{"formula": "AgCuAl₂Se₄", "sg": "I4̄2m", "xc": "HSE06 + spin-orbit coupling", "undoped Seebeck coefficient α at 900 K (scattering rate ∝ DOS) [uV/K]": -942}
{"formula": "LaY4Al5", "sg": "P4/mmm", "xc": "r2SCAN", "shear modulus [GPa]": 36.4, "E [GPa]": 91.5, "lateral contraction ratio ν": 0.26, "calculated density [g/cc]": 4.32, "bulk modulus under hydrostatic loading [GPa]": 62.4, "universal elastic anisotropy index": 3.3}
{"formula": "K3NbO2SeS", "sg": "Cmm2", "xc": "HSE06", "V/N [Å³ per atom]": 29.1}
{"formula": "R-3m PtCoO2(0001) on P63/mmc Co(0001)", "xc": "r2SCAN+rVV10", "separation work [J m⁻²]": 5.71, "shortest film–substrate distance [Å]": 2.38, "contact potential difference [eV]": 0.05}
{"formula": "Sr₃MgZr₄O₁₂", "sg": "P4̄2m", "xc": "SevenNet-l3i5 (machine-learned potential)", "E_f [eV/atom]": -3.09}
{"formula": "SrAu₅Si₂Bi", "sg": "P4/mmm", "xc": "r2SCAN", "interband part of Im ε(ω) at a photon energy of 3 eV": 9.9, "interband part of Im ε(ω) at a photon energy of 5 eV": 5.5}
{"formula": "Ca3Tl2Pb", "sg": "Cmmm", "xc": "r2SCAN", "reflectance trough wavelength [nm]": 440, "R_min at the reflectivity dip [%]": 44}
{"formula": "Ba₂ScUO₆", "sg": "Fm3̄m", "xc": "r2SCAN+U", "largest magnetic moment from the spin density integrated over an atomic sphere [μ_B]": 0.89}
{"formula": "Ti2W", "sg": "I4/mmm", "case": "+3% biaxial strain in the (001) plane", "xc": "vdW-DF2", "lowest optical-branch frequency at the BZ center (negative for an imaginary mode) [cm⁻¹]": 152.7}
{"formula": "AgCuF₃", "sg": "C2/m", "xc": "r2SCAN", "electron effective mass along [001] [m0]": 5.3, "electron effective mass along the b axis [m0]": 5.9}
{"formula": "ScInS₂", "sg": "P6₃/mmc", "case": "under biaxial strain of -4.5% in the (0001) plane, other dimensions fixed", "xc": "r2SCAN", "lowest optical-branch frequency at the BZ center (negative for an imaginary mode) [cm⁻¹]": 35.22}
{"formula": "TiWO5", "sg": "Cm", "xc": "PBEsol+DMFT", "highest long-lived on-site d-electron moment in the paramagnetic (PM) phase [μ_B]": 0.000, "largest unscreened (instantaneous) d-shell local moment [μ_B]": 1.188}
{"formula": "Sr₃TeO₄Br₂", "sg": "Amm2", "xc": "r2SCAN", "E_f [eV/atom]": -2.45}
{"formula": "germanium-tellurium-selenium glass (34 at.% Ge, 24 at.% Te and 42 at.% Se)", "xc": "r2SCAN+rVV10", "remark": "a learned potential made the glass", "mass density (ρ) [g/cc]": 4.65}
{"formula": "VC", "sg": "Cmcm", "case": "on the lattice of VB", "xc": "LDA", "density of electronic states g(E) within roughly 0.2 eV on either side of the Fermi level [states/eV per atom]": 0.765, "⟨v_F⟩ [10⁵ m/s]": 3.668}
{"formula": "Zr₆PtSi₂", "sg": "P6̄2m", "xc": "r2SCAN", "V/N [Å³ per atom]": 20.0}
{"formula": "Cs₃KH₄", "sg": "Pm3̄m", "xc": "r2SCAN+D3(BJ)", "mean high-frequency relative permittivity": 2.836, "static refractive index n(0) averaged over directions": 1.684, "refractive index difference n_e − n_o": 0.000}
{"formula": "LuCuAs₂", "sg": "P4/nmm", "observed": "Debye temperature = 215 K (polycrystal, calorimetric, heat-pulse calorimetry)", "xc": "r2SCAN", "remark": "metallic, and in good metals electrons carry most of the heat", "electronic part of the thermal conductivity at 300 K derived from the electrical resistivity via the W–F law [W/(m K)]": 32, "B/G ratio": 2.05, "longitudinal speed of sound [km s⁻¹]": 4.26, "transverse sound velocity [km s⁻¹]": 2.32, "average acoustic velocity [km s⁻¹]": 2.59, "characteristic Debye temperature Θ [K]": 295, "amorphous limit of the lattice thermal conductivity [W/(m K)]": 0.72}
{"formula": "FeAl₆", "sg": "Cmcm", "case": "Fe 2p core level, reference: LaFePO, in space group 129", "xc": "r2SCAN", "electron binding energy with the Fermi level taken as zero [eV]": 707.06, "XPS binding energy shift [eV]": 0.26, "ΔBE (initial-state contribution) [eV]": 0.18, "screening contribution to the core-level shift [eV]": 0.08}
{"formula": "Ca₂MgAl₂Si₃O₁₂", "sg": "P1", "xc": "HSE06", "calculated E_g (direct) [eV]": 6.93, "bandgap calculated with spin–orbit coupling (SOC) [eV]": 6.90}
{"formula": "NbS2", "sg": "P42/mnm", "case": "at 2.5 GPa", "xc": "PBEsol+DMFT", "highest long-lived on-site d-electron moment in the paramagnetic (PM) phase [μ_B]": 0.139, "largest unscreened (instantaneous) d-shell local moment [μ_B]": 1.674, "QP mass enhancement": 1.121}
{"formula": "Cu₃MnGa₂Se₆", "sg": "Fdd2", "xc": "r2SCAN", "V/N [Å³ per atom]": 22.0}
{"formula": "BaMgPtAl", "sg": "R3m", "xc": "r2SCAN", "⟨q_Bader⟩(Ba) [e]": 1.16, "⟨q_Bader⟩(Mg) [e]": 1.23, "⟨q_Bader⟩(Pt) [e]": -3.53, "⟨q_Bader⟩(Al) [e]": 1.13}
{"formula": "Mn₄AlF₁₅", "sg": "C2/c", "case": "double counting: following, bands: r2scan, kelvin: 600", "xc": "r2SCAN+DMFT at 600 K, paramagnetic", "PM-phase electronic gap within DMFT [eV]": 2.8, "largest long-time local moment (z component, paramagnetic DMFT) [μ_B]": 3.91, "largest equal-time local moment along one axis in DMFT [μ_B]": 3.96}
{"formula": "RbAgGa₂Br₈", "sg": "P3̄", "xc": "HSE06", "calculated band gap [eV]": 3.74}
{"formula": "C₃₀H₂₄N₁₀O₂", "sg": "P1̄", "xc": "r2SCAN+rVV10", "hull distance [meV per atom]": 218, "cohesive energy [eV/atom]": 5.21, "calculated density [g/cc]": 1.48}
{"formula": "Ba₂SrRuO₆", "sg": "R3̄", "xc": "r2SCAN", "remark": "not the ground state", "lowest optical-branch frequency at the BZ center (negative for an imaginary mode) [cm⁻¹]": 40.25}
{"formula": "RbNa₇Co₂O₆", "sg": "C2/m", "case": "(001) surface, terminated by a half layer of Rb, with NaO beneath", "xc": "r2SCAN+U", "magnetization integrated within the sphere around each topmost Co atom [μ_B]": 2.37}
{"formula": "Mg₄Mn₄Si₃Ge", "sg": "I4mm", "xc": "PET-OMat-S (machine-learned potential)", "remark": "not the ground state", "E_f [eV/atom]": -0.25}
{"formula": "Ru₂VO₆", "sg": "P4̄2₁m", "xc": "r2SCAN+U", "remark": "the magnetic order is undecided", "maximum magnetic moment on an individual atom [μ_B]": 0.89, "magnetization [T]": 0.13, "magnitude of the spin polarization at the Fermi level [%]": 39}
{"formula": "Ti5Ga2Al", "sg": "I4/mmm", "xc": "r2SCAN", "E_f [eV/atom]": -0.40}
{"formula": "AgAlSiTe₄", "sg": "I4̄", "xc": "r2SCAN+rVV10", "κ_ph,a (300 K, r2SCAN BTE) [W/(m K)]": 2.53, "BTE-calculated b-direction phonon thermal conductivity κ_ph at 300 K in r2SCAN [W/(m K)]": 2.53, "phonon thermal conductivity along the c axis at 300 K from r2SCAN Boltzmann transport calculations [W/(m K)]": 2.50, "thermal-conductivity-weighted median phonon mean free path at 300 K from r2SCAN BTE calculations [nm]": 79.5, "direction-averaged phonon thermal conductivity of the isotopically pure crystal at 300 K from the Boltzmann transport equation with r2SCAN [W/(m K)]": 2.56, "r2SCAN BTE 4ph share of heat-carrying phonon scattering at T = 300 K [%]": 11.1}